First-principles data

orthorhombic Al3 Cu1 Ni1 Pt1 (Amm2, no. 38) by SG4 -> atomic volume 13.3 A^3/atom
CaAl2Si2-type BaCd2As2 by DFT (r2SCAN) -> atomic volume 27.7 A^3/atom
monoclinic Cs1 H2 O8 P2 Sc1 (P2_1/c, no. 14), +4.5% uniaxial strain along [100] by DFT-PBEsol -> atomic volume 13.0 A^3/atom [experimental value: unstrained Cs1 H2 O8 P2 Sc1 (P21/c): volume 12.88 Å³/atom (295 K, diffraction)]
trigonal In2 Mg2 S4 Se1 (P-3m1, no. 164) by r²SCAN+rVV10 -> atomic volume 22.9 A^3/atom
orthorhombic As1 P2 Sb1 Y4 (Cmmm, no. 65) by DFT-PBEsol -> atomic volume 24.0 A^3/atom
monoclinic Se1 Sn2 Te1 (Cm, no. 8), -1% uniaxial strain along [100] by rev-vdW-DF2 -> atomic volume 29.7 A^3/atom
Hf4Zr3Ti (Pmn21) by SevenNet-l3i5 (machine-learned potential) -> atomic volume 22.2 A^3/atom
monoclinic scandium(III) telluride (C2/m, no. 12) by r²SCAN+rVV10 -> atomic volume 29.7 A^3/atom [experimental value: Sc2Te3 (Fddd): volume 29.41 Å³/atom (298 K, diffraction)]